First-principles data

Task: estimate the r²SCAN+rVV10 result for orthorhombic Ag3Cl8Sb in C222, No. 21.
Answer: density of states effective mass for electrons 2.1 mₑ, conduction-band effective DOS at room temperature 7.5e+19 cm⁻³, E_CB2 − E_CB1 2.76 eV, mh 1.3 mₑ, m*_DOS,h 2.0 mₑ and valence band effective density of states Nv at room temperature 7e+19 cm⁻³

Q: What does DFT (r2SCAN) give for tetragonal Ga2ZnZr in P4/mmm, No. 123 (remark: metallic, and in good metals electrons carry most of the heat)?
A: The electronic thermal conductivity from the Wiedemann–Franz law at room temperature is 96 W/(m K), the Pugh's ratio B/G is 1.52, the longitudinal speed of sound is 5.32 km s⁻¹, the transverse sound velocity is 3.15 km s⁻¹, the Debye velocity is 3.49 km s⁻¹, the θ_Debye is 408 K and the theoretical minimum κL is 1.0 W/(m K).

Task: estimate the r²SCAN+rVV10 result for gamma′-GaSe.
Answer: shear modulus of elasticity 20.0 GPa, E 49.5 GPa, transverse contraction ratio 0.24, theoretical density 5.02 g/cm3, bulk modulus (K) 26.9 GPa and universal anisotropy index A^U 2.7
In experiments on GaSe (P-6m2), the bulk modulus is 35.5 GPa (synchrotron X-ray diffraction in a diamond anvil cell). In experiments on GaSe (phase not stated), the density is 5040 kg/m³.

Q: What does r²SCAN with HSE06 band edges give for a Te monovacancy (VTe) in tetragonal O6Sc2Te in P42/mnm, No. 136?
A: The zero-phonon line for electron capture in charge state -3 is 2.20 eV, the Franck-Condon shift dFC for capture of an electron by a center of charge -3 is 1.26 eV, the mean phonon energy of the q → q − 1 electron-capture transition with q = -3 is 85 meV, the lower bound on the electron–phonon coupling strength (Huang–Rhys S) for electron capture at defect charge -3 is 14.8, the classical electron capture barrier for charge state -3 is 0.18 eV and the PL peak position for radiative electron capture by the -3 charge state is 0.94 eV.

Q: What does DFT (r2SCAN) give for Y4Ga12Al in Im-3m?
A: The yttrium 4d density of states at the Fermi energy per eV per yttrium atom is 0.59, the gallium 4s density of states at the Fermi energy per eV per gallium atom is 0.077, the gallium 4p density of states at the Fermi energy per eV per gallium atom is 0.28 and the aluminum 3p density of states at the Fermi energy per eV per aluminum atom is 0.057.

Task: estimate the DFT (r2SCAN) result for Ni migration by the interstitial mechanism in YOF in R-3m (rhombohedral, charge +2, unpaired electrons: 2) (remark: In r2SCAN the search met a form with two or more host atoms on other elements' sites, 2.5 eV under the path's top).
Answer: migration barrier within the (0 0 1) plane 2.97 eV and 3D migration energy Em (upper bound) 3.31 eV

Task: estimate the hybrid DFT (HSE06) result for orthorhombic CaGaP in Pnma, No. 62.
Answer: theoretical density 3.56 g/cm3 and E_hull (compound itself excluded from the hull) 20 meV per atom

Task: estimate the DFT (r2SCAN) result for rhombohedral Cu3PuSe3 in R-3, No. 148.
Answer: hole effective mass in the ab plane 0.38 mₑ and hole effective mass along the c axis 0.83 mₑ

Q: What does DFT (r2SCAN) give for tetragonal Cu2Li3NaSn2 in P-4m2, No. 115?
A: The net magnetization is 0.0 μ_B/atom.

Task: estimate the DFT (r2SCAN) result for rhombohedral In2IrLa6Rh in R-3, No. 148.
Answer: EFG tensor eigenvalue Vzz for La -4.83 ×10²¹ V/m², absolute value of the nuclear quadrupole coupling constant of lanthanum 24.0 MHz, highest NQR transition frequency for La 4.88 MHz, EFG tensor eigenvalue Vzz for Rh 1.45 ×10²¹ V/m² and Rh-site field-gradient asymmetry parameter 0.00

Q: What does DFT (r2SCAN) give for Ba4AgAuO in Cmcm?
A: The intraband plasma frequency is 2.21 eV, the square root of the mean-square Fermi velocity is 3.20 ×10⁵ m/s, the ρ0λ product is 35.4 ×10⁻¹⁶ Ω m², the lowest plasma frequency ωp is 1.54 eV, the largest principal value of ωp is 2.49 eV and the resistivity × MFP along the best axis is 28.7 ×10⁻¹⁶ Ω m².

Q: What does DFT (r2SCAN) give for orthorhombic CPb2Sn in Ama2, No. 40 ((001) biaxial strain, ε = +1.5%)?
A: The unit-cell parameter a is 3.737 Å, the lattice parameter b is 10.86 Å, the unit-cell parameter c is 10.61 Å, the theoretical density is 8.414 g/cm3, the mean distance to the closest neighbouring atom is 2.228 Å and the minimum first-shell distance around Sn is 2.144 Å.